With r2SCAN+rVV10, we obtain for InI₂Cl (Cmcm) a calculated min. direct gap of 2.27 eV. When BeS (F-43m) is measured, the density is 2.36 g/cm³ (cubic, 298 K). With HSE, we obtain for B3 BeS a calculated min. direct gap of 6.81 eV, a calculated density of 2.38 g/cm^3 and a decomposition energy (negative if stable) of -1197 meV atom⁻¹. Calculations on BaTi₂O₅ (C2) with HSE yield a calculated min. direct gap of 4.21 eV. With r2SCAN+rVV10, we obtain for UO₂Cl₂ (I4/mmm) a calculated min. direct gap of 1.74 eV. Measurements on PbBr2 (Pnma) find a band gap of 4.23 eV (from exciton spectrum). With HSE, we obtain for cotunnite-type PbBr2 (Pnma) a calculated min. direct gap of 4.13 eV. With HSE, we obtain for elpasolite Cs₂KYF₆ a calculated min. direct gap of 8.76 eV. With HSE, we obtain for Li₂ZrSiO₅ (P1̄) a calculated min. direct gap of 6.25 eV. With HSE, we obtain for Li₂Tl₂SiO₄ (I4̄2m) a calculated min. direct gap of 3.90 eV. With HSE, we obtain for Zr₃Pt₃Sb₄ (I4̄3d) a calculated min. direct gap of 1.37 eV. With HSE, we obtain for TlAlSi₂O₆ (I4/mcm) a calculated min. direct gap of 5.15 eV. Calculations on Rb2GeF6 (P63mc) with HSE yield a calculated min. direct gap of 8.73 eV. As measured, InSbO4 (monoclinic) has a density of 6.89 g/cm³. Calculations on InSbO₄ (I4₁md) with HSE yield a calculated min. direct gap of 2.31 eV, a calculated density of 6.82 g/cm^3 and a decomposition energy (negative if stable) of 40 meV atom⁻¹. With HSE, we obtain for CaMgGeO₄ olivine a calculated min. direct gap of 5.59 eV, a calculated density of 3.71 g/cm^3 and a decomposition energy (negative if stable) of -6 meV atom⁻¹. With HSE, we obtain for NaCuNiF₆ (R3) a calculated min. direct gap of 2.87 eV and a calculated density of 3.95 g/cm^3. Calculations on K₂LiWSb₃O₁₂ (P312) with HSE yield a calculated min. direct gap of 3.51 eV. With HSE, we obtain for Ba₃Zr₂O₇ (I4/mmm) a calculated min. direct gap of 4.86 eV. With HSE, we obtain for LuYBr₆ (R3̄) a calculated min. direct gap of 5.05 eV. With HSE, we obtain for KCuTe (P6₃/mmc) a calculated min. direct gap of 1.65 eV. In experiments on CaSnN2 (R-3m), the band gap is 2.3 eV (UV-vis diffuse reflectance). Calculations on CaSnN2 (Pna21) with HSE yield a calculated min. direct gap of 2.47 eV. With HSE, we obtain for B₂H₅Cl (P2₁/m) a calculated min. direct gap of 6.34 eV. Calculations on AlCrF5 (C2/c) with r2SCAN+rVV10 yield a calculated min. direct gap of 2.03 eV. Calculations on BiPO₄ (P2₁/m) with r2SCAN+rVV10 yield a calculated min. direct gap of 4.71 eV. Calculations on SmH₃ (I4/mmm) with r²SCAN (remark: 4f levels left out) yield a calculated min. direct gap of 0.26 eV. Calculations on Cs₄ZrTe₃Se (P2₁/m) with HSE yield a calculated min. direct gap of 3.09 eV.